| Formula | Space group | System | Functional | Remark | Result | expt. |
|---|---|---|---|---|---|---|
| ordered Sc0.5Al0.5N | R-3m, no. 166 | under 7.5 GPa | PET-OMAD-S (machine-learned potential) | - | lowest optical-branch frequency at the BZ center (negative for an imaginary mode) 233.2 cm⁻¹; κ_l,avg (300 K) 30.26 W/mK; lattice thermal conductivity perpendicular to the c axis at 300 K 31.13 W/mK; lattice thermal conductivity parallel to c (300 K) 28.53 W/mK; orientation-averaged phonon thermal conductivity at 300 K for isotopically pure material 30.27 W/mK | - |
| NaCuF2 | R-3m, no. 166 | - | the Bethe-Salpeter equation (on r2SCAN's bands) | - | E_b^BSE (lowest singlet exciton) 1.984 eV; splitting between the lowest singlet and the lowest bright exciton 940 meV; energy difference ΔE between the first non-dark singlet state and the lowest singlet state 940 meV; total oscillator strength per unit volume of the lowest-energy bright exciton 13.05 per nm³; oscillator strength f of the lowest-energy bright exciton, maximized over light polarization 19.6 per nm³; singlet–triplet energy gap ΔE_ST 418.4 meV | - |
| CdAs2 | I4122 | - | r2SCAN+rVV10 | - | specific heat c at T = 300 K 0.273 J g⁻¹ K⁻¹ | - |
| (010) Nb3AsP2 surface | Fdd2, no. 43 | 7.1 Å thick film | DFT-PBEsol | - | E_surf 2.25 J m-2 | - |
| YPd3 | I4/mmm, no. 139 | - | DFT-r2SCAN | - | interband contribution to ε_2 at 0.5 eV 22; interband contribution to ε_2 at 0.75 eV 15; interband contribution to ε_2 at 1 eV 14; interband contribution to ε_2 at 1.25 eV 23; interband contribution to ε_2 at 1.5 eV 17; interband contribution to ε_2 at 2 eV 20 | - |
| BaRh3Ga2 | P6/mmm | - | HISS | - | theoretical E_g 0.00 eV | - |
| HgSb2 | P-3m1, no. 164 | - | r2SCAN+D4 | - | theoretical E_g 0.00 eV | - |
| LaCuAu2 | C2/c, no. 15 | - | DFT-r2SCAN | - | real part of the dielectric function at 633 nm -0.42; imaginary part of the dielectric constant at a wavelength of 633 nm 17 | - |
| zinc metagermanate ilmenite | - | - | DFT-r2SCAN | - | specific heat c at T = 300 K 0.502 J g⁻¹ K⁻¹ | - |
| W3Rh3Pt2 | Pmmm, no. 47 | - | DFT-r2SCAN | - | cell volume per atom 14.7 Å³/atom | - |
| Ca2Ir4CuGe3 | P-4m2, no. 115 | - | DFT-r2SCAN | - | lightness (L*) 80; redness (a*) -4; CIELAB b* 8; chroma C* 9 | - |
| CaAg | Cmcm, no. 63 | - | DFT-HSE06 | - | lowest optical-branch frequency at the BZ center (negative for an imaginary mode) 75.14 cm⁻¹ | - |
| Cs2B6H6 | Fm-3m | - | DFT-r2SCAN | - | VB1–VB2 splitting 0.00 eV | - |
| Magnéli phase tetratitanium heptoxide | - | - | PBE+D3 | - | spin moment at the Ti site 0.26 μ_B | - |
| Li2ZnGeS4 | I-42m, no. 121 | - | PET-MAD-S 1.6 (machine-learned potential) | - | VRH shear modulus G 23.08 GPa; VRH-averaged elastic modulus E 59.62 GPa; elastic stiffness constant C11 71.58 GPa; elastic stiffness constant C12 47.38 GPa; elastic stiffness constant C13 33.24 GPa; elastic stiffness constant C33 62.88 GPa | - |
| Dy4RhIn | F-43m, no. 216 | - | DFT-r2SCAN | - | interband contribution to ε_2 at 3 eV 13; interband contribution to ε_2 at 5 eV 7.4 | - |
| ordered Sn0.125Si0.875 | I-42m, no. 121 | - | GFN1-xTB (tight binding) | without LO-TO splitting | top zone-centre optical mode 472 cm⁻¹ | - |
| BaMgRu2O8 | P-3, no. 147 | - | DFT-r2SCAN | - | C11 42.8 GPa; C12 -0.3 GPa; C13 20.3 GPa; C33 75.9 GPa; C44 28.0 GPa; C14 3.6 GPa | - |
| PaSeBr | Pmmn | - | r2SCAN+rVV10 | - | Fermi-level DOS including spin-orbit effects 0.51 per eV per atom | - |
| RbSr2AtO6 | R-3, no. 148 | - | DFT-r2SCAN | - | nearest-neighbour bond length d(At–O) 2.00 Å; nearest-neighbour bond length d(Sr–O) 2.47 Å; nearest-neighbour bond length d(Rb–O) 2.79 Å | - |
| CaB2HfO6 | R-3c, no. 167 | (0001) in-plane biaxial strain of -2.4% | DFT-r2SCAN | - | lowest optical-branch frequency at the BZ center (negative for an imaginary mode) 48.06 cm⁻¹; average electronic part of the relative permittivity 3.181; mean long-wavelength refractive index 1.784; linear birefringence (e-ray index minus o-ray index) -0.092 | - |
| BaPd2F6 | I4/mmm, no. 139 | - | DFT-r2SCAN | - | maximum spin moment within an atomic sphere 1.17 μ_B | - |
| Sb2S3 | P21/m | electrons | r2SCAN + SOC | The undoped crystal's own electrons and holes change the coefficient by 10 μV/K or more up to 10¹⁸ per cm³ at 900 K, and the second set's often at heavier doping and lower temperature too. Those values hang on the gap, and on giving electrons and holes the same relaxation time. r2SCAN usually makes a gap too narrow | thermopower at 900 K for a doping level of 1e+18 cm⁻³ -608 μV K⁻¹; thermopower at 900 K for a doping level of 1e+19 cm⁻³ -464 μV K⁻¹; thermopower at 900 K for a doping level of 1e+20 cm⁻³ -272 μV K⁻¹; thermopower at 900 K for a doping level of 1e+21 cm⁻³ -110 μV K⁻¹ | - |
| MoRu5Si4 | P4/mmm, no. 123 | - | DFT-r2SCAN | - | C11 544 GPa; C12 143 GPa; C13 176 GPa; C33 497 GPa; C44 90.7 GPa; C66 105 GPa | - |
| Ba3Ta2O8 | R-3m | - | DFT-r2SCAN | - | nearest-neighbour bond length d(Ta–O) 1.84 Å; nearest-neighbour bond length d(Ba–O) 2.57 Å | - |
| Sc2MoO6 | P42/mnm | - | DFT-r2SCAN | - | shear elastic modulus 89 GPa; Young's modulus 233 GPa | - |
| wurtzite-stannite Cu2CdGeS4 | Pmn21 | holes | r2SCAN + SOC | The undoped crystal's own electrons and holes change the coefficient by 10 μV/K or more up to 10¹⁹ per cm³ at 900 K, and the second set's often at heavier doping and lower temperature too. Those values hang on the gap, and on giving electrons and holes the same relaxation time. r2SCAN usually makes a gap too narrow. HSE06 gives these bands a gap of 1.67 eV | thermopower at 300 K for a doping level of 1e+18 cm⁻³ 520 μV K⁻¹; thermopower at 300 K for a doping level of 1e+19 cm⁻³ 326 μV K⁻¹; thermopower at 300 K for a doping level of 1e+20 cm⁻³ 163 μV K⁻¹; thermopower at 300 K for a doping level of 1e+21 cm⁻³ 77 μV K⁻¹ | - |
| Li2Ga2Se3Te | C2 | +1% biaxial strain in the (010) plane | optB88-vdW | - | theoretical smallest direct gap 1.901 eV | - |
| hexagonal diamond Si | P63/mmc | - | DFT (LDA) | - | theoretical E_g 0.32 eV | band gap 1.2 eV (4-layer polytype, optical transmission) |
| In3UBr2Cl6 | C2/m, no. 12 | - | r2SCAN+U | - | net magnetization 0.00 Bohr magnetons per atom | - |
| ordered Ba0.5Sr0.5As | P-62m, no. 189 | - | r2SCAN+rVV10 | without LO-TO splitting | top zone-centre optical mode 234 cm⁻¹ | - |
| CaAs | P-62m, no. 189 | ε_[0001] = +0.5%, uniaxial | DFT-HSE06 | - | theoretical smallest direct gap 1.551 eV | - |